Computed values

We ran r2SCAN+D3(BJ) on sulfurous anhydride in Aea2 and found that its a is 5.851 angstrom, its cell length c is 5.989 angstrom, its density is 2.101 g/cm3 and its avg. NN distance rNN is 1.438 angstrom. Experimentally, it has a = 6.07, b = 5.94, c = 6.14 Å (143 K, diffraction, on the paper's own axes). Experimentally, SO2 (phase not stated) has a density of 1.9 g/cm³.

We ran HSE06 hybrid DFT on cobalt phosphoselenide in P21/c ((100) in-plane biaxial strain of -1.2%) and found that its a is 5.770 angstrom, its length of lattice vector b is 5.481 angstrom, its cell length c is 5.636 angstrom, its density is 6.499 g/cm3, its avg. NN distance rNN is 2.238 angstrom and its shortest center-to-vertex distance in the Co coordination polyhedron is 2.209 angstrom. As measured, CoPSe (pyrite type, high-pressure modification, Pa-3) has a density of 6.29 g/cm³ (298 K, X-ray density).

We ran PBE+D3 on EuCdGeS4 in Ama2 and found that its a is 10.067 angstrom, its length of lattice vector b is 9.976 angstrom and its cell length c is 6.442 angstrom.

When Sc3Ga4Ge2 in P-62m is calculated with r2SCAN meta-GGA, the a is 6.896 angstrom, the cell length c is 3.898 angstrom, the density is 5.782 g/cm3, the avg. NN distance rNN is 2.616 angstrom and the shortest nearest-neighbor distance is 2.570 angstrom.

We ran r2SCAN meta-GGA on Mg2Sc2Ni in I4/mmm (-2% biaxial strain in the (001) plane) and found that its a is 3.142 angstrom, its cell length c is 20.23 angstrom, its density is 3.280 g/cm3, its avg. NN distance rNN is 2.878 angstrom, its shortest center-to-vertex distance in the Ni coordination polyhedron is 2.702 angstrom and its maximum distance from Ni to its first-shell neighbors is 2.702 angstrom.

We ran r2SCAN meta-GGA on Nb6MoSn in Pm-3 and found that its a is 5.252 angstrom, its density is 8.851 g/cm3 and its avg. NN distance rNN is 2.629 angstrom.

When YSc2Pd3 in P4/mmm is calculated with r2SCAN meta-GGA, the a is 3.343 angstrom, the cell length c is 10.22 angstrom, the density is 7.236 g/cm3, the avg. NN distance rNN is 2.869 angstrom, the shortest center-to-vertex distance in the Pd coordination polyhedron is 2.820 angstrom and the maximum distance from Pd to its first-shell neighbors is 3.343 angstrom.

We ran r2SCAN meta-GGA on ordered Ga0.25Al0.75N in Pmn21 and found that its a is 6.248 angstrom, its length of lattice vector b is 5.410 angstrom, its cell length c is 5.039 angstrom, its density is 4.030 g/cm3, its avg. NN distance rNN is 1.894 angstrom and its average bond length from Al to its 4 closest atoms is 1.890 angstrom.

We ran r2SCAN meta-GGA on BaAuP in P-3m1 and found that its a is 4.427 angstrom and its cell length c is 9.115 angstrom.

We ran r2SCAN meta-GGA on Ga2AlP3 in I-4m2 ((001) in-plane biaxial strain of +1.5%) and found that its a is 3.918 angstrom, its cell length c is 16.14 angstrom, its density is 3.477 g/cm3, its avg. NN distance rNN is 2.375 angstrom, its shortest center-to-vertex distance in the P coordination polyhedron is 2.374 angstrom and its maximum distance from P to its first-shell neighbors is 2.379 angstrom.

When CaFe4Sb12 skutterudite is calculated with optB88-vdW, the a is 9.214 angstrom. Measurements on it find a = 9.171 Å (skutterudite).

We ran r2SCAN meta-GGA on Sb incorporated on the Se sublattice (SbSe) in CdHg3SeTe3 in R3m (1 out of 4) and found that its a is 9.173 angstrom, its cell length c is 11.23 angstrom, its mean dopant-site bond length (CN = 4) is 2.736 angstrom and its relative change in volume per atom is 0.733 %.